Simulation summary

formula	symmetry	case	method	remark	result	measured
rhombohedral KHBr2	R-3m, #166	-	PET-OMat-S (machine-learned potential)	-	formation enthalpy -1.13 eV per atom	-
hexagonal Y2Al	P63/mmc, #194	-	r2SCAN meta-GGA	-	density ρ 4.25 g/cm³; cohesive energy per atom 4.27 eV per atom; DOS at the Fermi level 1.053 per eV per atom	Y2Al (Pnma): density = 4.344 g/cm³ (X-ray density)
tetragonal NiGeTaO6	P42nm, #102	-	r²SCAN+U	-	magnitude of ms(Ni) with SOC 1.10 Bohr magnetons; total spin mag. moment incl. SO coupling 1.00 μB per formula unit	-
triclinic C19H17NS2	P-1, #2	-	HSE06 hybrid DFT	-	calculated smallest direct band-gap energy Eg,dir 4.06 eV; calculated energy gap including spin-orbit interaction 4.03 eV	-
CaPdAu	C2/m	Cu substituting for Au, 1 in 12	SOGGA	doubtful: it includes the strain energy of another functional's geometry	substitution energy E_sub 0.63 eV	-
tetragonal CuAlOSe	P4/nmm, #129	holes	r²SCAN+SOC	The undoped crystal's own electrons and holes change the coefficient by 10 μV/K or more up to 10²¹ per cm³ at 300 K, up to 10²¹ at 600 K and up to 10²¹ at 900 K, and the second set's often at heavier doping and lower temperature too. Those values hang on the overlap, and on giving electrons and holes the same relaxation time. r2SCAN can close a real gap. HSE06 gives these bands no gap	thermoelectric power at 600 K and a carrier density of 1e+18 cm⁻³ 49 uV/K; thermoelectric power at 600 K and a carrier density of 1e+19 cm⁻³ 50 uV/K; thermoelectric power at 600 K and a carrier density of 1e+20 cm⁻³ 51 uV/K; thermoelectric power at 600 K and a carrier density of 1e+21 cm⁻³ 55 uV/K	-
rhombohedral KLaNb6Cl18	R3, #146	-	r²SCAN+rVV10	-	minimum Nb–Cl interatomic distance 2.45 Å; minimum La–Cl interatomic distance 2.77 Å; minimum K–Cl interatomic distance 3.33 Å	-
orthorhombic MnFe4Si3	Amm2, #38	-	r2SCAN meta-GGA	-	mean atomic volume 11.6 Å^3/atom	-
TiRu deposited on AlAs(110)	-	-	r2SCAN meta-GGA	-	interface energy per unit area 1.41 J/m²	-
orthorhombic NaClO4	Pnma, #62	-	r2SCAN meta-GGA	-	formation enthalpy -0.62 eV per atom	NaClO4 (II): formation enthalpy = -92.18 kcal/mol
tetragonal Sc2PdPt3Si4	P-4m2, #115	-	r2SCAN meta-GGA	-	ratio of absorption cross-section to particle volume for a small sphere suspended in water at wavelengths of 400 to 700 nm 16 μm²/μm³; ratio of absorption cross-section to particle volume for a small sphere suspended in water at wavelengths of 700 to 1350 nm 8.3 μm²/μm³	-
rhombohedral PtTe	R-3m, #166	-	HSE06 hybrid DFT	-	electronic density of states near the Fermi level (within about 0.4 eV) 0.378 states/eV per atom	-
rhombohedral Hf2ZnN	R-3m, #166	ε_biax = +2.4% in the (0001) plane	GGA-PBEsol	-	lowest zone-center optical phonon frequency (negative if imaginary) 113.4 cm^-1	-
tetragonal MgMn(SeO4)2	I-4m2, #119	-	r²SCAN+U	-	absolute value of the nuclear quadrupole coupling constant of manganese 2.71 MHz; highest NQR transition frequency for Mn 0.814 MHz	-
monoclinic NaHgTe	C2/m, #12	-	r2SCAN meta-GGA	-	lowest zone-center optical phonon frequency (negative if imaginary) 37.69 cm^-1	-
trigonal Pm2TeS2	P-3m1, #164	-	r²SCAN+rVV10	-	electric field gradient (EFG) Vzz at tellurium nuclei -2.53 ×10²¹ V/m²; asymmetry parameter η of the Te EFG tensor 0.00; electric field gradient (EFG) Vzz at sulfur nuclei -0.89 ×10²¹ V/m²; asymmetry parameter η of the S EFG tensor 0.00; absolute value of the nuclear quadrupole coupling constant of sulfur 1.49 MHz; highest NQR transition frequency for S 0.744 MHz	-
Ag2HgGeTe3Se	Cm	holes	HSE06+SOC	-	thermoelectric power at 600 K and a carrier density of 1e+18 cm⁻³ 368 uV/K; thermoelectric power at 600 K and a carrier density of 1e+19 cm⁻³ 296 uV/K; thermoelectric power at 600 K and a carrier density of 1e+20 cm⁻³ 156 uV/K; thermoelectric power at 600 K and a carrier density of 1e+21 cm⁻³ 81 uV/K	-
orthorhombic CsNd2CuSe4	Cmcm, #63	-	r²SCAN+rVV10	-	elastic stiffness constant C11 91.6 GPa; elastic stiffness constant C12 34.5 GPa; elastic stiffness constant C13 23.2 GPa; elastic stiffness constant C22 71.4 GPa; elastic stiffness constant C23 37.0 GPa; elastic stiffness constant C33 84.0 GPa	-
Pt	R-3m	-	vdW-DF-cx	-	mean atomic volume 15.3 Å^3/atom	Pt (Fm-3m): volume = 15.09 Å³/atom (diffraction)
monoclinic La3Mg2Ga4	C2/m, #12	-	r2SCAN meta-GGA	-	Ga 4p PDOS per atom integrated over occupied states 2.5; centre of gravity of the occupied Ga 4p states with respect to the Fermi energy -1.61 eV	-
trigonal Ba3Hf2ZrO9	P-3m1, #164	niobium substitutional on hafnium, 1 out of 6	BEEF-vdW	doubtful: it includes the strain energy of another functional's geometry	substitution energy E_sub 3.27 eV	-
hexagonal RbCl	P63/mmc, #194	-	r2SCAN meta-GGA	-	shear sound speed (polycrystalline) 1.670 km/s; Debye temperature from elastic wave velocities 168.2 K	RbCl (Fm-3m): Debye temperature = 165 K (calorimetric, limit T to 0 K); RbCl (rock salt, Fm-3m): transverse speed of sound = 1.653 km/s (300 K, Hill average of single-crystal elastic constants, ultrasonic pulse)
Sr2Cu2In	C2/c	-	r2SCAN meta-GGA	-	average atomic basin volume of strontium from Bader analysis 21.1 Å³; average atomic basin volume of copper from Bader analysis 24.7 Å³; average atomic basin volume of indium from Bader analysis 35.6 Å³	-
orthorhombic Nb3CoB7	Cmcm, #63	-	r2SCAN meta-GGA	metallic, and in good metals electrons carry most of the heat	B/G ratio 1.49; compressional wave velocity 8.92 km/s; transverse elastic wave velocity vt 5.31 km/s; average speed of sound 5.88 km/s; θD 840 K; minimum phonon thermal conductivity 2.5 W/m·K	-